* TlPdF3 [Pm-3m]: r²SCAN formation energy from the elements -1.68 eV/atom
* ordered In0.25Ga0.75P [P3m1]: PET-MAD-S 1.6 (machine-learned potential) formation energy from the elements -0.45 eV/atom
* TiGaH6 [R-3m]: LDA (remark: doubtful: it includes the strain energy of another functional's geometry) formation energy from the elements 0.06 eV/atom
* AlSiCN [P3m1]: r2SCAN+rVV10 formation energy from the elements -0.96 eV/atom
* KUBr6 [C2/m]: r2SCAN+rVV10 formation energy from the elements -1.58 eV/atom
* Cs2Mg3SnP4 [Ibam]: r²SCAN formation energy from the elements -0.71 eV/atom
* Zn0.875Mg0.125Al2O4 [Fd-3m], randomly substituted solid solution: r²SCAN formation energy from the elements -2.94 eV/atom
* La2NiGa4Sn2 [I4/mmm]: r²SCAN formation energy from the elements -0.54 eV/atom
* Ba2Zn3Si [Fmmm]: r²SCAN formation energy from the elements -0.32 eV/atom
* Sr2PbUS6 [R3]: r2SCAN+rVV10 formation energy from the elements -1.61 eV/atom
* NbMn2 [P63/mmc]: r2SCAN0 formation energy from the elements 0.15 eV/atom [measured: formation enthalpy -45.04 kJ/mol (C14 Laves, MgZn2-type, 298 K, drop isoperibolic calorimetry in Ni bath)]
* ordered ReSe0.5Te1.5 [P-1]: BEEF-vdW (remark: doubtful: it includes the strain energy of another functional's geometry) formation energy from the elements -0.10 eV/atom